Calculated properties

| compound | space group | system | method | remark | result | measured |
|---|---|---|---|---|---|---|
| tetragonal Ti4Fe4H | I4/mmm | - | DFT (r2SCAN) | - | density 6.21 g/cm3; cohesion energy 4.64 eV atom⁻¹; Fermi-level density of states 0.491 per eV per atom | - |
| Ca3PN | Pnma | - | r2SCAN+rVV10 | - | computed Kane parameter Ep for the transition across the lowest direct bandgap 0.47 eV | - |
| cubic RhCuAl | F-43m | in the AgCuAl lattice | DFT (r2SCAN) | - | near-Fermi-level density of states (DOS, window half-width ≈ 0.2 eV) 0.502 states/eV per atom; Fermi velocity averaged over the Fermi surface 5.440 10⁵ m/s; isotropically averaged Drude plasma energy 5.079 eV; direction-averaged ρλ 11.92 10⁻¹⁶ Ω m² | - |
| orthorhombic YPoCl | Pmmn | - | r2SCAN+rVV10 | - | density 5.36 g/cm3; energy relative to the most stable decomposition products 53 meV/atom; cohesion energy 4.60 eV atom⁻¹ | - |
| rhombohedral Cs4SnCl6 | R-3c | - | G0W0 from r2SCAN, before the exciton | - | computed G0W0 band gap without excitonic effects 5.94 eV | - |
| Zr2HIBr5 | Amm2 | - | optB86b-vdW | - | E_f -1.16 eV atom⁻¹ | - |
| AlB2-type VB2 | P6/mmm | at 5 GPa | DFT (PBEsol) | - | ΔV/V0 -1.626 % | - |
| tetragonal Nb5Te4 | I4/m | spin-restricted | DFT (r2SCAN) | - | average volume per atom 23.9 Å3/atom | Nb5Te4 (I4/m): volume 21.63 Å³/atom (diffraction) |
| β-brass (CuZn) | - | -1% equibiaxial strain in (111) | DFT (PBEsol) | - | average volume per atom 12.1 Å3/atom | unstrained CuZn (Pm-3m): volume 12.77 Å³/atom (diffraction) |
| hexagonal NbSeF | P6_3mc | - | DFT (r2SCAN) | - | density 5.88 g/cm3; energy relative to the most stable decomposition products 179 meV/atom; cohesion energy 5.04 eV atom⁻¹ | - |
| β-Sn | I41/amd | -1.6% biaxial strain in the (001) plane | PET-OMAD-S (machine-learned potential) | - | frequency of the lowest Γ-point optical mode (negative values denote imaginary frequencies) 45.12 cm^-1 | - |
| cubic MgPd3H | Pm-3m | - | phonons alone in r2SCAN, at 300 K | - | electronic mean free path ℓ at room temperature calculated with r²SCAN 4.4 nm | - |
| rhombohedral scandium(III) selenide | R-3 | - | PBEsol, of the electrons alone, at long wavelengths | - | index of refraction 3.217; Δn 0.111 | - |
| orthorhombic AgFeF4 | Cmcm | - | r2SCAN+U | - | density 4.83 g/cm3; energy relative to the most stable decomposition products 11 meV/atom | - |
| cubic Na4I3F | Pm-3m | - | DFT (r2SCAN) | doubtful: it includes the strain energy of another functional's geometry | E_f -1.73 eV atom⁻¹ | - |
| cubic lead fluorosilicate | F-43m | - | DFT (PBE) | - | average volume per atom 15.0 Å3/atom | - |
| orthorhombic TiVMoB2 | Pmc2_1 | - | linear response in r2SCAN | - | electron-phonon coupling constant λ (r2SCAN) 0.16 | - |
| tetragonal RbPd2Tl2 | I4/mmm | - | DFT (r2SCAN) | - | density 8.90 g/cm3; energy relative to the most stable decomposition products 90 meV/atom; cohesion energy 2.76 eV atom⁻¹; Fermi-level density of states 0.37 per eV per atom | - |
| K2NiF4-type La2NiO4 | - | - | r2SCAN+U | - | E_f -3.03 eV atom⁻¹ | - |
| Ti2AlC MAX phase | P63/mmc | +3% biaxial strain in the (0001) plane, other dimensions held | DFT (PBE) | - | computed bandgap energy 0.00 eV | unstrained Ti2AlC (MAX phase, P63/mmc): band gap 0 eV (a metal, no gap) |
| SrRh4As3 | P4/mmm | - | DFT (r2SCAN) | - | total magnetic moment per atom 0.00 μB per atom | - |
| orthorhombic aluminum oxychloride | Pmmn | 2D sheet, 2-layer slab | PBE+D3(BJ) | - | cleavage energy 0.24 J/m^2 | - |
| orthorhombic Na2MoPdAs2 | Pccm | - | DFT (r2SCAN) | - | average volume per atom 20.1 Å3/atom | - |
| monoclinic AlBN2 | Cm | -0.5% equibiaxial strain in (001) | HSE06@PBE | - | computed Eg^dir 4.792 eV | - |